formula  symmetry  system  method  theoretical E_g [eV]  experimental value
ZrVBi  I4/mmm  -  AM05  0.0  -
Ba2NpRuO6  Fm-3m  -  DFT-r2SCAN  0.1  -
VGa3  I4/mmm  -  PBEsol+DMFT  0.0  -
Sr2GaNbO6  I4/m  -  DFT-r2SCAN  3.9  band gap 3.8 eV (powder, diffuse reflectance)
TaMo3  Cmcm  -  DFT-r2SCAN  0.0  -
In3Ga2P4Sb  Cm  (010) surface, 8.2 Å thick  DFT-HSE06  1.8  -
V5S8  P312  -  r²SCAN+rVV10  0.0  -
PaGeO4F  C2/m  -  DFT-HSE06  4.8  -